{"formula": "Na4BeP2", "sg": "R-3m", "xc": "HSE06 hybrid DFT", "calculated least direct gap [eV]": 1.80}
{"formula": "trigonal HfNbC2", "sg": "P-3m1", "case": "at the lattice parameters of TaNbC2", "xc": "r2SCAN meta-GGA", "resistivity from phonons at 300 K (in the basal plane) [μΩ cm]": 50.06, "resistivity from phonons at 300 K (along c) [μΩ cm]": 46.09, "electron-phonon coupling constant λ": 1.049, "electrons' mean free path at 300 K [nm]": 3.068}
{"formula": "AgCdI3", "sg": "Cc", "case": "element: Ag", "xc": "r2SCAN, harmonic", "lowest optical phonon at Γ (negative if imaginary) by r2SCAN [cm⁻¹]": 21, "highest phonon at Γ without the LO shift by r2SCAN [cm⁻¹]": 162, "lowest phonon among the waves that double the cell (negative if imaginary) by r2SCAN [cm⁻¹]": 17, "most imaginary phonon (negative, or 0 if there is none) by r2SCAN [cm⁻¹]": 0, "top of the phonon spectrum by r2SCAN [cm⁻¹]": 172, "mean phonon frequency by r2SCAN [cm⁻¹]": 76}
{"formula": "trigonal CdZn5S5Se", "sg": "P3m1", "case": "+1.6% isotropic strain within the (10-10) plane", "xc": "PBEsol+D3(BJ)", "calculated band gap [eV]": 1.10}
{"formula": "triclinic RbAgHg2I6", "sg": "P1", "xc": "r2SCAN+rVV10", "energy of formation [eV per atom]": -0.59}
{"formula": "PbNiO3", "sg": "Pnma", "xc": "r2SCAN+U", "largest atomic moment [μB]": 1.65, "magnetisation [T]": 0.00, "lead of parallel spins over the best other order [meV per magnetic atom]": -50}
{"formula": "cotunnite-type lead(II) bromide", "sg": "Pnma", "lab value": "band gap 4.1 eV (8 K, two-photon excitation spectroscopy)", "xc": "HSE06 hybrid DFT", "calculated band gap [eV]": 4.04}
{"formula": "monoclinic copper bismuthate", "sg": "C2/c", "lab value": "Bi2CuO4 (P4/ncc): band gap 1.75 eV", "xc": "r2SCAN+rVV10", "calculated band gap [eV]": 1.11}